Calculated properties

| Formula | Symmetry | System | Functional | Remark | Volume per atom [Å³ per atom] | experiment |
|---|---|---|---|---|---|---|
| MnFe7 | Fm-3m | - | SevenNet-l3i5 (machine-learned potential) | - | 10.8 | - |
| Br8Li3Np | C2/m | - | r2SCAN+rVV10 | - | 27.6 | - |
| La2Au4GeSi3 | P-4m2 | - | r2SCAN | - | 20.1 | - |
| Ir4ScTi2V2Y | C222 | (001) plane strained biaxially by -3% | MACE-MPA-0 (machine-learned potential) | doubtful: it relaxed to a cell whose proportions differ from the given one's by over 8% | 17.9 | - |
| As2STe2 | P-1 | - | r2SCAN+rVV10 | - | 29.5 | - |
| Cu3IrMg4 | P4/mmm | - | r2SCAN | - | 15.0 | - |
| O3SeZn | Pbca | - | PET-OMat (a learned potential that was trained on PBE), at its own relaxed structure and not DFT's | - | 14.3 | volume 13.40 Å³/atom (diffraction) |
| NbS2Se6Sn3 | P3m1 | - | rev-vdW-DF2 | - | 24.4 | - |
| AlB2-type CaSi2 | - | - | r2SCAN | - | 20.3 | CaSi2 (P-3m1): volume 22.25 Å³/atom (diffraction) |
| WP4O12 | C2/c | - | r2SCAN+U | - | 12.9 | - |
| As3GaIn3Sb | Pm | under uniaxial strain of +1.5% in the [001] direction | PET-OMat-S (machine-learned potential) | - | 30.0 | - |
| CGaRe2 | P63/mmc | under 2.5 GPa pressure | r2SCAN | - | 12.4 | - |
| Co4Ni | Immm | (100) plane strained biaxially by -0.8% | PBEsol | - | 10.3 | - |
| Cl4Cs2I2Ta | I4/mmm | - | r2SCAN+rVV10 | - | 34.3 | - |
| TiNb3S8 | P-3m1 | -1% biaxial strain in the (0001) plane | r2SCAN+D3(BJ) | - | 18.9 | - |
| Hf6ZnIn2 | P-62m | - | r2SCAN | - | 21.2 | - |
| Sn2GeSiO8 | Cmmm | - | PET-OMAD-S (machine-learned potential) | - | 10.3 | - |
| CuAsO3 | C2/m | - | r2SCAN | - | 10.7 | - |
| Cu3PtSn4Sr2 | P-4m2 | - | r2SCAN | - | 22.4 | - |
| Hg4MgS3Te2 | R3m | - | PET-OMat-S (machine-learned potential) | - | 30.3 | - |
| Ba7C6Ca2N20O15Si12 | P1 | - | PBE0 | - | 15.0 | - |
| AgCuIn2 | Pm | - | PBEsol | - | 19.0 | - |
| Ga2Nd3Ni6 | Im-3m | - | r2SCAN | - | 16.6 | - |
| MgNi3 | I4/mmm | - | MACE-MPA-0 (machine-learned potential) | - | 12.2 | - |
| Ca2Pd3Si5 | Ibam | - | r2SCAN | - | 17.2 | - |
| Gd11Ir3Br15 | P63/m | - | r2SCAN+rVV10 | - | 30.8 | - |
| CrMoNbO6 | C2/c | - | r2SCAN+U | - | 10.9 | - |
| Cd3Se2Te2Zn | Fmm2 | P1 configuration, 67% heteroatomic pairs | PBEsol | - | 29.5 | - |
| Ge3LaSc2 | C2/m | - | r2SCAN | - | 21.7 | - |
| AlGaNi4Ti2 | P4/mmm | - | LDA | doubtful: it relaxed to a cell whose proportions differ from the given one's by over 8% | 12.0 | - |
| BaFe2In9 | P6/mmm | - | r2SCAN | - | 24.5 | - |
| BiLu7Mo4O24 | P1 | - | r2SCAN+U | - | 12.4 | - |